crystal, space group, system, functional, remark, total (electronic + ionic) dielectric constant, experimental value
Li2Si6O13, C2, -, r2SCAN+rVV10, -, 4, -
KLiHfTe3, Cmcm, -, r2SCAN, -, 42, -
Mg2SSe, P-4m2, +2.4% (001) biaxial strain, PBE, -, 7, -
K2ZnBr4, P21, -, r2SCAN+rVV10, -, 6, -
SrHfO3, Imma, uniaxial strain ε = -1% along [100], PBEsol, -, 30, "unstrained SrHfO3 (Pnma): static permittivity = 31 (ceramic, at 1 MHz)"
AgSbP2S6, P2_1, -, r2SCAN, -, 13, -
ScAlN2, P4/mmm, -, PW91, doubtful, 97, -
CsAlP2O7, P21/c, -, r2SCAN+rVV10, -, 6, -
LaAsO4, I4_1/amd, at 4 GPa, LDA, -, 10, -
ThTe2, Fm-3m, -, HSE06, -, 20, -
Tb3AuSnS7, P6_3, -, r2SCAN, -, 17, -
half-Heusler ZrPtSn, -, -, r2SCAN+rVV10, -, 20, -
NaCuF4, I4/mcm, -, r2SCAN, -, 5, -
Rb2Te3, Pnma, -, r2SCAN+rVV10, -, 13, -
KAg3Se2, C2/m, -, r2SCAN, -, 25, -
Cs2KSc3Zr2S10, Cm, -, r2SCAN+rVV10, -, 16, -
CaZrSi2O7, C2, -, r2SCAN, -, 11, -
YScP2O8, I-4m2, -, PBEsol, -, 11, -
CeHfO4, P4/mmm, -, PBEsol, -, 40, -
CsCeCuS3, Cmcm, -, r2SCAN, -, 13, -
FeSi4P4, P1, -, r2SCAN, -, 18, -
zinc-blende AgI, -, -, PBE, -, 7, static permittivity = 10 (sphalerite)
CsHfIO6, P2/c, -, r2SCAN+rVV10, -, 15, -
cubic CaF2, -, -, PBEsol, -, 8, "static permittivity = 6.92 (fluorite, static or low frequency)"
InAl5As6, P3m1, -, PBEsol, doubtful, 12, -
BaSrTi2O6, Cm, +1.5% (001) biaxial strain, r2SCAN, -, 81, "unstrained Ba0.5Sr0.5TiO3 (alloy, Pm-3m): static permittivity = 1164 (dielectric measurement at 1 kHz)"
hexagonal diamond Si, P63/mmc, -2.25% biaxial strain in the (0001) plane, PBEsol, -, 13, unstrained Si (Fd-3m): static permittivity = 11.8 (pure)
La2O2Te, I4/mmm, -, r2SCAN, -, 21, -
ZnGaSbTe, R3m, -, r2SCAN+rVV10, -, 13, -
MgInSe2I, P2/m, -, PBEsol, doubtful, 20, -
NiAsP, Cc, -, r2SCAN, -, 25, -
ScInAl2N4, Pm, -, PBE, -, 12, -